Computed values

## MnSb2N4H8S4 (C2/c)
HSE06 hybrid DFT results
calculated band gap: 1.99 eV

## monoclinic CoGa₂VTe₆ (C2)
r2SCAN+rVV10 results
calculated band gap: 0.00 eV

## tetragonal CuIn₃Sb₂Te₂ (P4̄m2)
HISS results
calculated band gap: 0.90 eV

## VAg2 (Immm)
HSE06 hybrid DFT results
remark: not the ground state; doubtful
calculated band gap: 0.00 eV

## monoclinic GeO₂ (germanium dioxide) (C2/m), (001)-oriented surface, film thickness 6.0 Å
HSE06 hybrid DFT results
calculated band gap: 4.73 eV
experiment: bulk GeO2 (rutile, P42/mnm): band gap = 4.68 eV (10 K, optical absorption)

## triclinic Fr₂CuCr₄O₁₄·2H₂O (P1̄)
HSE06 hybrid DFT results
calculated band gap: 3.81 eV

## monoclinic Sc₂CuAgSe₄ (Cm)
DFT-LDA results
calculated band gap: 0.83 eV

## CrMnPtZn (F-43m)
r2SCAN meta-GGA results
calculated band gap: 0.00 eV